Simulation summary

formula  symmetry  system  functional  remark  result  expt.
Ho₂OsGe₂  C2/m  -  DFT-r2SCAN  -  plasma energy 1.9 eV; root mean square Fermi speed 0.22 ×10⁶ m/s; coupling weighted logarithmic mean phonon energy 12 meV; coupling weighted root mean square phonon energy 15 meV; lambda times mean square phonon energy 110 meV²; phonon energy below which half of lambda lies 11 meV  -
Hf₃O₃N₂  Cmcm  aluminum at the hafnium position, 4c site (0, 0.19, 0.25)  DD-RSH-CAM  further charges may be stable  transition level above valence band (0/-1) 1.10 eV; transition level below conduction band (0/-1) 4.32 eV  -
Hf2Ni2Si3  Cmcm  -  DFT-r2SCAN  -  states at the Fermi level per eV per atom of its element (Hf 5d) 0.53; states at the Fermi level per eV per atom of its element (Ni 3d) 0.43; states at the Fermi level per eV per atom of its element (Si 3p) 0.13  -
pyrite-type SiAs₂  Pa-3  -  optB86b-vdW  -  energy of formation 0.03 eV/atom  SiAs2 (Pbam): formation enthalpy -11.1 kJ/mol, or -0.03835 eV/atom (298 K, direct synthesis drop calorimetry)
SrCuInS₃  P2₁/m  -  HSE06 + SOC  -  undoped Seebeck coefficient (best conducting, 900 K) -111 μV/K; undoped Seebeck coefficient (second, 900 K) -1001 μV/K; undoped Seebeck coefficient (third, 900 K) -968 μV/K  -
HfZrTiNi₂Pd₂As₄  Pm  -  DFT-r2SCAN  -  states at the Fermi level 0.18 per eV per atom  -
CsNiCl3-type RbCoCl₃  -  (11-20) facet, 13.8 Å thick film  r2SCAN+rVV10  -  net moment 0.60 μB/atom  -
MnGaGe  P4/nmm  -  PBEsol+DMFT  -  largest lasting moment of a d shell in the paramagnet 1.839 μB; largest instantaneous moment of a d shell 2.529 μB  -
NaCr₃Se₃  P6₃/m  -  r2SCAN shifted to the HSE06 gap  -  refractive index at 589 nm (across c) 2.99; refractive index at 589 nm (along c) 2.55  -
Bi₂Pt₂O₇  Fd-3m  platinum vacancy defect, in equilibrium with the competing phases the host would decompose into  r2SCAN with HSE06 band edges  further charges may be stable  formation energy with Fermi level in mid gap 2.41 eV  -
ZrSnO₄  Cmmm  -  DFT-r2SCAN  -  bulk modulus 209 GPa  -
KLiZnO2  C2/m  (110) surface, 9.4 Å film  DFT-HSE06  -  calculated smallest direct gap 3.071 eV  -